GeH6CI3N3 (P21/c, Z = 4, 293 K, diffraction) was studied experimentally, and its conventional cell volume equals 1048 Å³. As measured, Cu2MnSnS4 (I-42m, 16 atoms per cell, polycrystal) is found to have a conventional cell volume of 329.1 Å³. GaIr (CsCl type, Pm-3m, Z = 1) was studied experimentally, and its conventional cell volume equals 27.11 Å³. As measured, H8C3S2N2 (P21/c, 60 atoms per cell, 293 K, diffraction) is found to have a conventional cell volume of 624.3 Å³. YCrO4 (I41/a, 24 atoms per cell, synchrotron powder XRD) was studied experimentally, and its conventional cell volume equals 281.5 Å³. As measured, Nb3Pt (Pm-3n, Z = 2, experimental value quoted from earlier compilations) is found to have a conventional cell volume of 136.6 Å³. As measured, TaBe3 (NbBe3 type, R-3m, hexagonal axes, 36 atoms per cell) is found to have a conventional cell volume of 372.3 Å³. C6H12P2O7N2 (P-1, Z = 2, 293 K, diffraction) was studied experimentally, and its conventional cell volume equals 542.8 Å³. AmSb (Fm-3m, 8 atoms per cell, diffraction) was studied experimentally, and its conventional cell volume equals 243 Å³. TiP2O7 (K6_1 type, Pa-3, Z = 4) was studied experimentally, and its conventional cell volume equals 478.2 Å³. NiH8C4N2O4 (C2/m, Z = 2, 293 K, diffraction) was studied experimentally, and its conventional cell volume equals 323.9 Å³. SrGd2Al2O7 (alloy, I4/mmm, Z = 2, X-ray Rietveld refinement) was studied experimentally, and its conventional cell volume equals 271.6 Å³.